Within r²SCAN, crystalline TaTc/amorphous ZrO2, with 2 interfacial O atoms per nm² (remark: a learned potential made the glass; this method failed its lab check) is found to have an effective work function of 3.865 eV. Within HSE06+SOC, free carriers (electrons) in La3BiO7 in Cmcm, No. 63 is found to have a Seebeck coefficient at 300 K (doping 1e+18 per cm³) of -443 μV/K, a Seebeck coefficient at 300 K (doping 1e+19 per cm³) of -250 μV/K, a Seebeck coefficient at 300 K (doping 1e+20 per cm³) of -92 μV/K and a Seebeck coefficient at 300 K (doping 1e+21 per cm³) of -24 μV/K. Within HSE, the (110) surface of pyrite PdN2 in Pa-3 (5.1 Å film) is found to have a calculated band gap of 0.00 eV. CsKCa2As2 in P4mm, No. 99 was studied in HSE, where its calculated band gap equals 1.93 eV. Al substituting for Zn in BaZn2B2O6 in P-1 (1 in 6) was studied in r²SCAN, where its calculated widest gap near the Fermi level equals 2.044 eV and its calculated gap between filled and empty levels equals 0.712 eV. YGaAl2 in P4/mmm, No. 123 was studied in MACE-MPA-0 (machine-learned potential), where its lowest optical phonon at the zone centre (negative if imaginary) equals 93.63 cm⁻¹. Mg2YAs2 in P-3m1 was studied in GGA-PBEsol, where its density equals 4.374 g/cm³, its mean distance to the nearest neighbour equals 2.680 Å, its lattice constant a equals 4.294 Å, its lattice constant c equals 6.833 Å and its mean distance from the Y site to its 6 nearest neighbours equals 2.982 Å. Within r²SCAN, the In0.5Al0.5P/In0.5Ga0.5P(001) heterojunction with an interfacial Cu interstitial (at a coverage of 1.55 × 10¹⁴ atoms cm⁻²) is found to have a segregation energy (from the interior of In0.5Ga0.5P) of -0.13 eV, a segregation energy (from the interior of In0.5Al0.5P) of 0.01 eV and a partition energy (inside In0.5Al0.5P less inside In0.5Ga0.5P) of -0.15 eV. amorphous Fe74B13Co7Nb6 was studied in r²SCAN (remark: a learned potential made the glass), where its density equals 7.657 g/cm³, its mean coordination equals 12.48, its mean bond length equals 2.541 Å and its formation energy equals 0.055 eV/atom. Within r²SCAN, AgSCN in C2/c is found to have an energy of formation of 0.21 eV/atom. Measurements on it find a formation enthalpy of 21 kcal/mol. Within r²SCAN, La6Ir3Se in P21/m, No. 11 is found to have a plasma frequency of 1.72 eV, a rms Fermi velocity of 2.37 ×10⁵ m/s, a resistivity times mean free path of 42.2 ×10⁻¹⁶ Ω m², a lowest plasma frequency of 1.45 eV, a highest plasma frequency of 2.01 eV and a resistivity times mean free path along best axis of 33.2 ×10⁻¹⁶ Ω m². the C18H12F4MnN2O6 (10-1) surface in P-1, No. 2 (H termination above CN (out of CNF), CH (out of CH2O2F), CH, C, C (out of CH) and 2 H, from the bulk band edges) was studied in r²SCAN+rVV10, where its surface ionization energy equals 4.79 eV. Sr(OH)2·H2O in Pmc21, No. 26 was studied in r²SCAN+rVV10, where its nearest neighbours (O–H) equals 0.97 Å and its nearest neighbours (Sr–O) equals 2.60 Å. the NdCoSi (110) surface in I41md, No. 109 was studied in r²SCAN, where its surface energy equals 1.31 J/m2. InHfIrO6 in P42nm, No. 102 was studied in r²SCAN, where its mean Bader basin volume (In) equals 11.6 Å³, its mean Bader basin volume (Hf) equals 10.1 Å³, its mean Bader basin volume (Ir) equals 11.4 Å³ and its mean Bader basin volume (O) equals 12.6 Å³. Y2PtAl6Si4 in R-3m, No. 166 was studied in r²SCAN, where its states at Fermi level with spin-orbit coupling equals 0.21 per eV per atom and its cohesive energy with spin-orbit coupling equals 4.69 eV/atom. ZnNi3B4O10 in P1, No. 1 was studied in r²SCAN+U, where its elastic constant (C24) equals 15.2 GPa, its elastic constant (C25) equals 10.9 GPa, its elastic constant (C26) equals -41.9 GPa, its elastic constant (C34) equals 26.7 GPa, its elastic constant (C35) equals 30.7 GPa and its elastic constant (C36) equals 5.6 GPa. CsRbSiO2S in C2/m, No. 12 was studied in r²SCAN+rVV10, where its nearest neighbours (Si–O) equals 1.59 Å, its nearest neighbours (Si–S) equals 2.09 Å, its nearest neighbours (Rb–O) equals 2.82 Å and its nearest neighbours (Cs–O) equals 3.08 Å. NiSbSe in Pmn21 (on the lattice of CuSbSe) was studied in PBEsol+DMFT, where its largest lasting moment of a d shell in the paramagnet equals 0.163 μB, its largest instantaneous moment of a d shell equals 1.034 μB and its mass enhancement of the quasiparticles equals 1.358. Free carriers (electrons) in Ba2Ta2O7 in Cmcm, No. 63 was studied in HSE06+SOC, where its Seebeck coefficient at 600 K (doping 1e+18 per cm³) equals -658 μV/K, its Seebeck coefficient at 600 K (doping 1e+19 per cm³) equals -460 μV/K, its Seebeck coefficient at 600 K (doping 1e+20 per cm³) equals -268 μV/K and its Seebeck coefficient at 600 K (doping 1e+21 per cm³) equals -114 μV/K. Within r²SCAN, SrSn2As2 in R-3m, No. 166 is found to have a volume of 28.0 Å³/atom. Experimentally, it has a volume of 27.27 Å³/atom (diffraction). Al in place of Si at the interface of CoSi2(110) on Si(110) (1.59×10¹⁴ per cm²) was studied in HSE (remark: an idealized interface; the same calculation in r2SCAN failed its lab check), where its electron barrier equals 0.49 eV and its hole barrier equals 0.66 eV. Nb12Al3Sb in Pmmm was studied in r²SCAN, where its mean Bader basin volume (Nb) equals 17.8 Å³, its mean Bader basin volume (Al) equals 15.1 Å³ and its mean Bader basin volume (Sb) equals 23.6 Å³. Within r²SCAN+U+rVV10, KGe2VCl8 in P-1, No. 2 is found to have a mean electron mass of 9.50 m_e. Within r²SCAN, for the best-conducting or the mean polarisation, SrY5P2S4 in P-3m1, No. 164 is found to have an energy of the lowest plasmon for the best-conducting or the mean polarisation of 1.94 eV. CaVO3 in P-1, No. 2 was studied in r²SCAN+U, where its mean spins with what they induce (V) equals 1 μB. Bi4MgS7 in Cm, No. 8 was studied in r²SCAN+rVV10, where its energy above hull equals 18 meV/atom, its cohesive energy equals 3.44 eV/atom, its density equals 6.11 g/cm³ and its formation energy with spin-orbit coupling equals -0.537 eV/atom. Within r²SCAN, Mn3Pd3Pt2 in Cmmm, No. 65 is found to have a magnetisation of 0.41 T and a spin polarisation at Fermi level of -16 %. Ti4Pt4GeSi3 in I-42m, No. 121 was studied in GGA-PBEsol (remark: without LO-TO splitting), where its top optical phonon equals 366 cm-1. Within r²SCAN, WNi3Cd2 in P4/mmm, No. 123 (remark: doubtful) is found to have a lattice constant c of 10.99 Å. Within HSE, Co at an interstitial site in monoclinic ZrO2 is found to have a zero phonon line (hole capture at charge +1) of 3.07 eV, a relaxation energy (hole capture at charge +1) of 1.28 eV, a mean phonon energy (hole capture at charge +1) of 65 meV, a lower bound on the Huang Rhys factor (hole capture at charge +1) of 19.6, a classical barrier to nonradiative capture (hole capture at charge +1) of 0.63 eV and an emission peak if radiative (hole capture at charge +1) of 1.79 eV. Within GGA-PBEsol, a neutral B interstitial in Ta5NbMo6 in Immm (24-atom cell, from the pure elements) is found to have a defect formation energy of 1.38 eV.